Calculated properties

Task: estimate the r²SCAN+rVV10 result for Sr3GaP3 (Cmce).
Answer: square root of the a-axis mean-square displacement of Sr at 298 K 0.103 Å, root mean square displacement (RMSD) of Sr along the crystallographic b axis at 298 K 0.103 Å, root mean square atomic displacement (Sr, ∥ c, 298 K) 0.098 Å, square root of the a-axis mean-square displacement of Ga at 298 K 0.089 Å, root mean square displacement (RMSD) of Ga along the crystallographic b axis at 298 K 0.089 Å and root mean square atomic displacement (Ga, ∥ c, 298 K) 0.092 Å

Q: What does r²SCAN+rVV10 give for amorphous Ge-Te-As-Sb (31 at.% Te, 25 at.% As and 13 at.% Sb, balance Ge) (remark: a learned potential made the glass)?
A: The c_v (harmonic, 100 K) is 0.191 J/g·K, the c_v (harmonic, 150 K) is 0.223 J/g·K, the c_v (harmonic, 200 K) is 0.237 J/g·K, the c_v (harmonic, 250 K) is 0.244 J/g·K, the c_v (harmonic, 300 K) is 0.248 J/g·K and the c_v (harmonic, 400 K) is 0.252 J/g·K.

Q: What does DFT-r2SCAN give for TiMnCoGe (F4̄3m, #216)?
A: The highest infrared-active longitudinal optical mode frequency is 371 cm⁻¹.

Q: What does DFT-r2SCAN give for Ni₅Pt₆Al (C2/m, #12)?
A: The size of the spin moment per nickel atom with spin-orbit interaction included is 0.92 μ_B, the size of the spin moment per platinum atom with spin-orbit interaction included is 0.27 μ_B and the spin contribution to the total magnetic moment with SOC is 5.82 μB per formula unit.

Q: What does DFT-r2SCAN give for TiPdAuGa (F-43m)?
A: The calculated E_g^SOC is 0.00 eV.

Task: estimate the TASK result for CuCrO2 (Cmcm) (at 3 GPa).
Answer: maximum local spin moment 2.988 μ_B
In experiments on CuCrO2 (R-3m), the ordered moment is 2.8 μB (for Cr, give or take 0.2, the largest moment of an elliptical helix, at 5 K, by neutron diffraction, on a single crystal).

Q: What does DFT-r2SCAN give for La₄Rh₄O₁₁ (Pm, #6)?
A: The b-axis hole mass m_h,b is 0.098 m_e, the hole effective mass at 8° from the a axis is 3.6 m_e and the hole effective mass m_h* at 8° from the (001) normal is 8.7 m_e.

Task: estimate the DFT-r2SCAN result for ScTiCu₄ZnGa (P4/mmm, #123).
Answer: first-neighbor distance r(Cu–Ga) 2.57 Å, first-neighbor distance r(Ti–Cu) 2.57 Å, first-neighbor distance r(Cu–Zn) 2.66 Å and first-neighbor distance r(Sc–Cu) 2.66 Å

Task: estimate the DFT-HSE06 result for YAu₂Si₂ (I4/mmm, #139) (applied [110]–[001] shear of +4.5%).
Answer: calculated band gap 0.00 eV

Task: estimate the DFT-r2SCAN result for LiSb3O4Cl2 (Amm2).
Answer: cell volume per atom 16.5 Å3/atom

Task: estimate the DFT-r2SCAN result for silicon(111) covered by C₄₉-TiSi₂.
Answer: interfacial energy 1.38 J m-2

Q: What does PET-OMat-S (machine-learned potential) give for NbMo₂Pt₂Ge₆ (Cm, #8)?
A: The cell volume per atom is 16.2 Å3/atom.

Task: estimate the GW (G0W0 from r²SCAN) result for Na4TeO5 (P-1).
Answer: calculated band gap 5.27 eV

Task: estimate the r²SCAN with HSE06 band edges result for N on O's site in SnGeO4 (I41md) (site 8b at 0 0.19 0.73).
Answer: zero-phonon line (ZPL) for hole capture at q = -1 2.28 eV, Franck–Condon shift for hole capture at charge -1 1.05 eV, average phonon energy for hole capture in charge state -1 58 meV, lower limit on the Huang–Rhys factor for hole capture by a center of charge -1 18.2, classical barrier for nonradiative hole capture in charge state -1 0.36 eV and emission peak energy for radiative hole capture in charge state -1 1.24 eV

Task: estimate the HSE12s+SOC result for ordered SrAgP₀.₅Sb₀.₅ (P6̄m2, #187) ((101̄0) plane strained biaxially by +3%).
Answer: strain-induced change in total energy 12.65 meV/atom and mean in-plane stress (negative in compression) 2.440 GPa

Task: estimate the r²SCAN+rVV10 result for Nb₂Au₃ (I4/mmm, #139).
Answer: cell volume per atom 17.2 Å3/atom

Task: estimate the PET-OMat-S (machine-learned potential) result for Cr₂Mn₃Al (P4/mmm, #123) (P = 20 GPa).
Answer: min. optical phonon freq. at Γ (imag. as negative) 157.2 cm⁻¹

Q: What does AM05 give for Ru₃PtNi₂ (P3m1, #156)?
A: The mean density of states in a window of roughly ±0.2 eV centred on E_F is 1.298 states/eV per atom, the electron spin polarization in an energy window around E_F is -38.58 % and the maximum local spin moment is 0.600 μ_B.

Q: What does r²SCAN+rVV10 give for zinc gallium telluride (100) on a barium indate (100) substrate?
A: The work of separation per unit area is 0.91 J m-2, the shortest film–substrate distance is 1.81 Å and the interface dipole is -0.25 eV.

Q: What does DFT-r2SCAN give for a neutral Au vacancy in BaAu₃In₃ (Pmmn, #59) (4e site (0.25, 0.03, 0.91), under Au-rich conditions)?
A: The defect formation enthalpy ΔH_f is 1.00 eV.

Task: estimate the mTASK result for ordered Zn₀.₇₅Cd₀.₂₅S₀.₂₅Te₀.₇₅ (R3m, #160).
Answer: reciprocal of the direction-averaged inverse hole effective mass 0.313 m_e

Q: What does DFT-r2SCAN give for CaHf(AsO4)2 (I-4m2) (at 300 K)?
A: The median mean free path (MFP) of heat-conducting phonons is 36 nm, the median heat-carrier speed is 3.3 km/s and the median heat-carrier lifetime is 10 ps.

Task: estimate the DFT-PBEsol result for Ba4ZnCd3Sn4 (Imm2) (remark: doubtful: the cell and its end members may not have kept one structure).
Answer: enthalpy of mixing ΔH_mix from the P63/mmc end members BaZnSn and BaCdSn 5.438 meV/atom

Task: estimate the r²SCAN, harmonic result for CaSn₂O₅ (Pbam, #55).
Answer: lowest optical phonon frequency ω_opt(Γ) in r2SCAN (< 0 if imaginary) 64 cm⁻¹, highest Γ-point phonon frequency without LO-TO splitting (r2SCAN) 748 cm⁻¹, DFT (r2SCAN) frequency of the lowest-lying period-doubling lattice mode (imaginary taken as negative) 23 cm⁻¹, r²SCAN minimum phonon frequency (negative if imaginary, otherwise set to 0) 0 cm⁻¹, maximum phonon energy ħω_max (r²SCAN) 749 cm⁻¹ and avg. phonon freq. (DFT, r2SCAN) 351 cm⁻¹